{"compound": "InGaTe2", "space_group": "P4/mmm", "method": "MACE-MPA-0 (machine-learned potential)", "elastic stiffness c44 [GPa]": 15.51, "VRH Poisson's ratio": 0.310, "aggregate compressional wave velocity V_P [km/s]": 3.287, "transverse acoustic velocity v_T in polycrystalline form [km/s]": 1.725, "Debye temperature from elastic wave velocities [K]": 188.1}
{"compound": "Y₂PoO₂", "space_group": "I4/mmm", "method": "HSE06", "magnetic moment per atom [μB per atom]": 0.00}
{"compound": "SrOs₂O₆", "space_group": "Pmma", "method": "r2SCAN", "magnetic moment per atom [μB per atom]": 0.00}
{"compound": "antimony(III) oxide", "space_group": "Ama2", "method": "PBE", "atomic volume [Å3/atom]": 22.4, "experimental value": "Sb2O3 (Fd-3m): volume 17.17 Å³/atom (diffraction)"}
{"compound": "NaMgGa₄", "space_group": "P-6m2", "method": "PBEsol", "full-QHA α_V/3 at 300 K (PBEsol) [ppm/°C]": 36.8, "degree of compensation of positive thermal expansion by NTE modes at T = 300 K, calculated with PBEsol [%]": 0.0}
{"compound": "Ba2MnUO6", "space_group": "Fm-3m", "method": "r2SCAN+U", "calculated direct band gap [eV]": 0.85}
{"compound": "YNiI", "space_group": "P-3m1", "method": "r2SCAN+rVV10", "magnetic moment per atom [μB per atom]": 0.00}
{"compound": "yttrium palladium borocarbide", "space_group": "I4/mmm", "method": "PBE", "magnetic moment per atom [μB per atom]": 0.00}
{"compound": "olivine LFP", "method": "r2SCAN+U", "max. atomic moment [Bohr magnetons]": 3.46, "saturation magnetic polarisation J_s [T]": 0.00, "energy change from FM to the most stable non-FM ordering [meV per magnetic atom]": -13, "experimental value": "ordered moment 3.8 μB (olivine, for Fe, neutron diffraction), saturation moment per atom 0.6286 μB (orthorhombic olivine, single crystal, in a saturating field, 5 K, pulsed-field magnetization)"}
{"compound": "tetragonal LaBiOS₂", "method": "r2SCAN+rVV10", "magnetic moment per atom [μB per atom]": 0.00}
{"compound": "β-manganese selenide", "method": "r2SCAN", "formation enthalpy [eV/atom]": -0.94, "experimental value": "MnSe (α, Fm-3m): formation enthalpy -177.9 kJ/mol (298.15 K, evaluated from high-temperature and solubility data)"}
{"compound": "MgCu₄P₂", "space_group": "P4₂/mnm", "method": "r2SCAN", "B_0 [GPa]": 116}